compound & space group & case & measured & functional & theoretical band gap [eV] \\
\hline
rhombohedral ordered Cd0.2Hg0.6Zn0.2Te & R3m, rhombohedral & (11-20) surface plane, slab thickness = 4.5 Å & - & BEEF-vdW & 1.49 \\
monoclinic Cl2 F2 V1 & P2/c, monoclinic & - & - & HSE06 hybrid DFT & 2.07 \\
tetragonal As1 La1 O1 Se2 & P4/nmm, tetragonal & - & - & HSE06 hybrid DFT & 0.51 \\
monoclinic Al1 S6 Sr2 U1 & P2_1/c, monoclinic & - & - & HSE06 hybrid DFT & 2.31 \\
monoclinic KClO3 & P21/m & - & band gap = 8.0 eV (reflection and photoemission yield spectra) & optB86b-vdW & 5.34 \\
monoclinic N & P2_1, monoclinic & under 4 GPa pressure & N2 (Pa-3): optical gap = 8.5 eV (film, 6 K, VUV absorption) & B1WC & 7.94 \\
GeSe2S & P212121 & - & - & r2SCAN meta-GGA & 1.38 \\
orthorhombic Hg1 S3 Zn2 & Imm2, orthorhombic & - & - & r2SCAN+rVV10 & 1.38 \\
hexagonal Si5 Y3 & P-62c, hexagonal & - & - & r2SCAN meta-GGA & 0.00 \\
rhombohedral Ag1 Cu4 Sr1 & R3m, rhombohedral & - & - & r2SCAN meta-GGA & 0.00 \\
tetragonal ordered InAs0.5P0.5 & P4/mmm, tetragonal & applied [001]–[110] shear of +1.5% & - & HSE06 hybrid DFT & 0.00 \\
TiFe4Si3 & P4/mmm & - & - & HSE06 hybrid DFT & 1.12 \\